First-principles data

HSE06 gives Mg2BaAs2 (Fddd, no. 70) a calculated band gap E_g of 1.42 eV. As measured, unstrained Cu2MnGeS4 (orthorhombic wurtz-stannite, Pmn21) has a band gap of 2.21 eV (powder, diffuse reflectance UV-vis-NIR). PBEsol+DMFT gives Cu2MnGeS4 (I-42m) (-1% biaxial strain in the (001) plane) a calculated band gap E_g of 1.29 eV. Experimentally, SrTiO3 (cubic perovskite, Pm-3m) has a band gap of 3.2 eV. r2SCAN predicts that SrTiO3 (I4/m) has a calculated band gap E_g of 3.35 eV. Experimentally, NiMnO3 (rhombohedral, R-3) has a band gap of 2.2 eV (nanostructure, UV-visible absorption). GW (G₀W₀@r2SCAN) predicts that ilmenite-type NiMnO3 (R-3) has a calculated band gap E_g of 2.42 eV. r2SCAN gives RbTaP2O8 (P-3, no. 147) a calculated band gap E_g of 4.22 eV. HSE06 gives AuLaO2 (R-3m, no. 166) a calculated band gap E_g of 3.76 eV. r2SCAN predicts that Rh4CaP3 (P4/mmm, no. 123) has a calculated band gap E_g of 0.00 eV. HSE06 gives V2CaO5 (Pmmn, no. 59) a calculated band gap E_g of 3.36 eV. PBEsol predicts that SrCaTe4 (P4/nbm) (+0.8% uniaxial strain along [110]) has a calculated band gap E_g of 0.00 eV. HSE06 gives CuAg3Si2Se6 (P1) a calculated band gap E_g of 1.57 eV. r2SCAN gives Mo4W5V4 (C2/m, no. 12) a calculated band gap E_g of 0.00 eV. Measurements on Cs3Cu2I5 (Pnma) find a band gap of 3.8 eV (single crystal). r2SCANh gives Cs3Cu2I5 (Pnma) (on the r2SCAN+rVV10 structure) a calculated band gap E_g of 3.77 eV. HSE06 predicts that CsRbCuBr4 (P21/m) has a calculated band gap E_g of 1.56 eV. HSE06 gives RbVO2(SO4) (P212121) a calculated band gap E_g of 3.15 eV. GW (G₀W₀@r2SCAN) gives LiNH3I (Cmc21, no. 36) a calculated band gap E_g of 6.83 eV. HSE06 predicts that C10H13NO (P1) has a calculated band gap E_g of 5.17 eV.